DFT results

Crystal	Symmetry	System	Theory	Remark	Result	measured
hexagonal Mn3Mo2Ni	P63/mmc, hexagonal	-	r2SCAN + SOC	-	orbital moment of Mo for c-axis magnetisation -0.001 μ_B	-
monoclinic GeSTe2Y4	P2/m, monoclinic	-	r2SCAN+rVV10	-	C46 21.9 GPa	-
rhombohedral Er4F21INa3O3Rb7	R3, rhombohedral	-	r2SCAN+rVV10	-	theoretical density 4.79 g/cm3; formation energy with respect to competing phases 36 meV atom⁻¹	-
orthorhombic IrLaPt	Imma, orthorhombic	-	optB88-vdW	-	mean atomic volume 20 Å³/atom	-
orthorhombic Cr2O3 (chromium sesquioxide)	Immm, orthorhombic	(010) facet, film 7.7 angstroms in thickness	PBEsol	not the ground state	surface electron affinity χ 3.9 eV	Cr2O3 (R-3c): surface electron affinity = 3.93 eV
orthorhombic Ca6Ga2Ge	Immm, orthorhombic	-	r2SCAN	-	E_f -0.4 eV per atom	-
monoclinic HgMg2Se4Zn	Cm, monoclinic	+1% uniaxial strain parallel to [100]	r2SCAN	-	E_strain 0.526 meV atom⁻¹; σ (uniaxial, tension positive) 0.665 GPa	-
monoclinic Ca4Se5Sr2Te	C2, monoclinic	-	r2SCAN	-	theoretical density 4.127 g/cm3; average nearest-neighbor distance 3.009 angstrom; a-axis length 7.511 angstrom; lattice parameter b 13.00 angstrom; lattice parameter c 7.506 angstrom; cell angle beta (conventional cell) 109.6 degrees	-
cubic CoSbZn	F-43m, cubic	Sn-on-Sb substitution, substitution level 1/8	r2SCAN	-	substitutional energy 0.3 eV	-
rhombohedral B2O6PbPd	R-3, rhombohedral	-	r2SCAN	-	effective mass of electrons 2.80 m₀	-
monoclinic Fe3Na3O16P4	C2/c, monoclinic	-	r2SCAN+U	-	mean atomic volume 13 Å³/atom	volume = 12.72 Å³/atom (diffraction)
rhombohedral C3Hf4S	R-3m, rhombohedral	neutral O in an interstitial position, relative to the pure elements, supercell of 32 atoms	PBEsol	-	energy of formation -0.5 eV	-